First-principles data

| Crystal | Symmetry | Case | Theory | Remark | Result | observed |
|---|---|---|---|---|---|---|
| SrAu5Zn | I-4m2 | - | PBEsol | doubtful: the k-mesh, or the interpolation on it, may be too coarse | average DOS within approximately ±0.2 eV of the Fermi level 0.394 states/eV per atom | - |
| full-Heusler Co2FeSi | - | - | LDA | - | average DOS within approximately ±0.2 eV of the Fermi level 1.413 states/eV per atom; Fermi velocity averaged over the Fermi surface 1.938 10⁵ m/s; spin polarisation of the electronic states near the Fermi level -71.60 %; highest spin moment of any atom 2.503 Bohr magnetons; magnetocrystalline anisotropy energy (MAE, easy axis positive) 0.000 meV atom⁻¹; magneto-crystalline anisotropy energy (MAE) per volume (positive values favour an easy axis) 0.000 MJ/m³ | ordered moment = 2.6 μB (L2_1 full Heusler, for Fe, 300 K, XMCD at L2) |
| Cu6ZnGa | P-6m2, No. 187 | - | r2SCAN+SOC | - | average DOS within approximately ±0.2 eV of the Fermi level 0.276 states/eV per atom | - |
| MnTlSn | I4mm, No. 107 | - | r2SCAN | doubtful: it relaxed to a cell whose proportions differ from the given one's by over 8% | average DOS within approximately ±0.2 eV of the Fermi level 0.602 states/eV per atom; Fermi velocity averaged over the Fermi surface 6.446 10⁵ m/s; spin polarisation of the electronic states near the Fermi level -12.28 %; elastic tensor component C11 57.09 GPa; elastic tensor component C12 26.16 GPa; elastic tensor component C13 26.14 GPa | - |
| TaAgAl | I4mm, No. 107 | - | SOGGA | - | average DOS within approximately ±0.2 eV of the Fermi level 0.484 states/eV per atom; Fermi velocity averaged over the Fermi surface 4.030 10⁵ m/s; polarization-averaged intraband plasma energy 4.139 eV; ω_p (basal plane) 4.361 eV; Drude ħω_p (c-axis component) 3.655 eV; ρ_0λ averaged over transport directions 14.93 10⁻¹⁶ Ω m² | - |
| Al2N | R-3m, No. 166 | - | r2SCAN+rVV10 | - | average DOS within approximately ±0.2 eV of the Fermi level 0.160 states/eV per atom | - |
| MgScPtAg | F-43m | - | AM05 | - | average DOS within approximately ±0.2 eV of the Fermi level 0.584 states/eV per atom; Fermi velocity averaged over the Fermi surface 6.063 10⁵ m/s | - |
| BaMg2(10-10) | P6_3/mmc, No. 194 | film thickness 17.0 Å | PBEsol | - | average DOS within approximately ±0.2 eV of the Fermi level 0.907 states/eV per atom | - |